Simulation summary

| formula | symmetry | system | functional | remark | result | measured |
|---|---|---|---|---|---|---|
| (112)-oriented tetragonal Nb4NiSi surface | P4/mcc, tetragonal | NSP calculation | DFT (r2SCAN) | - | work function φ 4.1 eV | - |
| tetragonal Hf3TiCu2 | P4mm, tetragonal | - | DFT (r2SCAN) | - | shortest Ti–Cu bond length 2.66 angstrom; shortest Hf–Cu bond length 2.82 angstrom | - |
| K2SeCl4 | I4/mmm | - | vdW-DF2 | - | Voigt–Reuss–Hill shear modulus 8.10 GPa; modulus of elasticity (Hill average) 20.73 GPa; elastic tensor component C11 34.41 GPa; elastic tensor component C12 8.84 GPa; elastic tensor component C13 7.79 GPa | - |
| S_Si substitutional defect at the Si(110)-SiO2 interface, graded-interface model | - | 2D concentration of 1.59×10¹⁴ atoms per cm² | hybrid DFT (HSE06) | another sort of site lies lower; energies inside the oxide are probably several eV too high; a lone dopant may differ; an idealized interface; this method failed its lab check | energy on the substitutional site in the interior of Si relative to the main interface site 1.49 eV; energy of the substitutional solute in the first atomic layer on the Si side, relative to the primary interface site 0.00 eV; interface O-site substitution energy relative to the main interface site -1.95 eV; energy for Si-site substitution in the SiO2 interior with respect to the main interfacial site 7.99 eV | - |
| tetragonal BaGeN2 | I-42d, tetragonal | - | TASK | - | median photon energy hν for optical transitions 8.193 eV | - |
| monoclinic CsAgHgCl4 | P21/m, monoclinic | - | r2SCAN+rVV10 | - | number of 3p electrons per chlorine atom in filled states 5.6; chlorine 3p band centre (filled states only, valence band top at zero) -2.38 eV | - |
| μ-Nb6Co7 | R-3m | - | DFT (r2SCAN) | - | rms vibrational amplitude of niobium along a single axis at T = 298 K 0.071 angstrom; rms vibrational amplitude of cobalt along a single axis at T = 298 K 0.067 angstrom | - |
| orthorhombic Zr6IrCu5 | Cmmm, orthorhombic | - | DFT (r2SCAN) | - | number of 4d electrons per zirconium atom in filled states 3.2; Zr 4d-band center vs. EF (occupied states) -2.19 eV; number of 5d electrons per iridium atom in filled states 7.9; Ir 5d-band center vs. EF (occupied states) -3.51 eV; number of 3d electrons per copper atom in filled states 9.6; Cu 3d-band center vs. EF (occupied states) -3.33 eV | - |
| tetragonal LaMgSn6 | P4/mmm, tetragonal | - | DFT (r2SCAN) | - | mean La Bader volume 23.4 Å³; mean Mg Bader volume 8.0 Å³; mean Sn Bader volume 30.2 Å³ | - |
| amorphous In0.58Zn0.37Ga0.05O1.32 | - | - | r2SCAN with HSE06's shift | a learned potential made the glass | refractive index at a wavelength of 633 nm 2.139 | - |
| monoclinic EuPSe3 | P21/c, monoclinic | - | r2SCAN+rVV10 | - | shortest P–Se bond length 2.19 angstrom; shortest Eu–Se bond length 3.11 angstrom | - |
| MnAl6 | Cmcm | - | DFT (r2SCAN) | without LO-TO splitting | top zone-centre optical mode 447 1/cm | - |
| tetragonal Mg4Mn4Si3Ge | I4mm, tetragonal | - | DFT (r2SCAN) | not the ground state; doubtful: the cells may be in different spin or electronic states, so their differences needn't come from the stated change | a-axis length 5.449 angstrom; length of lattice vector c 12.88 angstrom; D_calc 4.113 g/cm³; ⟨dNN⟩ 2.547 angstrom; minimum distance from Mg to its nearest neighbors 2.730 angstrom; longest Mg–neighbour distance in the first coordination sphere 2.916 angstrom | - |
| rhombohedral RaGeF6 | R-3, rhombohedral | - | DFT (r2SCAN) | - | mh* (ab plane) 6.6 m0; mh* along c 15 m0 | - |
| rhombohedral LaBiAl2O6 | R3, rhombohedral | biaxial ε∥ = +2%, (0001) plane | DFT (r2SCAN) | - | min. optical phonon freq. at Γ (imag. as negative) 72.14 1/cm; relative permittivity εr (electronic contribution, averaged over directions) 5.001; orientationally averaged refractive index in the long-wavelength limit 2.236; birefringence Δn (ne − no) -0.047 | - |
| amorphous HfSiO4 | - | interstitial B | hybrid DFT (HSE06) | this method missed its lab check; a learned potential made the glass | trap level σ over sites (vertical transition +2 → +3, energies from Ev) 0.81 eV | - |
| orthorhombic Ta2BN | Cmcm, orthorhombic | - | DFT (r2SCAN) | - | magnetic moment per atom 0.0 Bohr magnetons per atom | - |
| rhombohedral AlGeSe | R-3m, rhombohedral | 600 K | r2SCAN+rVV10 | - | median speed of the phonons responsible for heat conduction along the easiest heat-flow direction 2.0 km s⁻¹; median phonon lifetime (heat-carrying modes, κ_max direction) 20 ps | - |
| NdGaO3 | Pnma | - | RPBE | - | compressional wave velocity vp 5.87 km s⁻¹; transverse sound velocity 3.18 km s⁻¹; θD 455 K | Debye temperature 514.2 K (77 K, from elastic constants, ultrasonic elastic constants) |
| ilmenite-type zinc metagermanate | R-3, rhombohedral | - | BLYP | doubtful: it includes the strain energy of another functional's geometry | formation enthalpy -1.5 eV atom⁻¹ | - |
| tetragonal Y5RuAu4 | P4/mmm, tetragonal | - | DFT (r2SCAN) | - | unscreened free-carrier plasma energy ħω_p 4.72 eV; lowest principal unscreened plasma frequency 4.44 eV; lowest plasmon energy 12.10 eV; −Re(ε)/Im(ε) at a wavelength of 633 nm 0.31; solar absorptance at zero transmittance 40 %; visible light transmittance of a 10 nm film 43 % | - |
| orthorhombic ZrGeSe3S | Cmc21, orthorhombic | - | r2SCAN+rVV10 | - | formation enthalpy -0.9 eV atom⁻¹ | - |
| hexagonal LiTaO2 | P63/mmc, hexagonal | - | QSGW | - | lowest direct quasiparticle bandgap at the QSGW level 3.17 eV | - |
| rhombohedral diarsenic triselenide | R-3m, rhombohedral | - | r2SCAN+SOC | - | bandgap (r2SCAN, SOC included) 0.52 eV | As2Se3 (amorphous): optical gap 1.7 eV (optical absorption edge) |
| Hf3O3N2 | Cm | Al on Hf's site, site 2a at 0 0 0 | r2SCAN with HSE06 band edges | further charges may be stable | PL FWHM (300 K, electron capture, initial charge 0) 0.60 eV | - |
| triclinic BaSrYNbO6 | P-1, triclinic | - | DFT (r2SCAN) | - | mean Ba Bader volume 22.2 Å³; mean Sr Bader volume 17.3 Å³; mean Y Bader volume 12.0 Å³; mean Nb Bader volume 8.8 Å³; mean O Bader volume 14.3 Å³ | - |
| orthorhombic Sc2AgGa3 | Pmm2, orthorhombic | at p = 12 GPa | hybrid DFT (HSE06) | - | density of states within about 0.2 eV of the Fermi energy 0.399 states/eV per atom | - |
| orthorhombic cadmium metatantalate | Imm2, orthorhombic | - | GAM | without LO-TO splitting | top zone-centre optical mode 883 1/cm | - |
| Sc6C2NS3 | C2/m | (001) surface, ending in half a plane of S over 3 Sc | DFT (r2SCAN) | - | work function φ 5.2 eV | - |
| Cd2Hg4STe5 | P3m1 | +0.5% uniaxial strain along [1-100] | SOGGA | - | min. optical phonon freq. at Γ (imag. as negative) 14.78 1/cm | - |
| (100)-oriented tetragonal RhPt3 surface | I4/mmm, tetragonal | 5.8 Å thick layer | HSE12s | doubtful | density of states within about 0.2 eV of the Fermi energy 1.050 states/eV per atom | - |
| tetragonal YZrGa4 | I-4m2, tetragonal | - | DFT (r2SCAN) | - | optical absorption per unit volume of a small spherical particle in water between 400 and 700 nm 12 μm²/μm³; optical absorption per unit volume of a small spherical particle in water between 700 and 1350 nm 6.1 μm²/μm³ | - |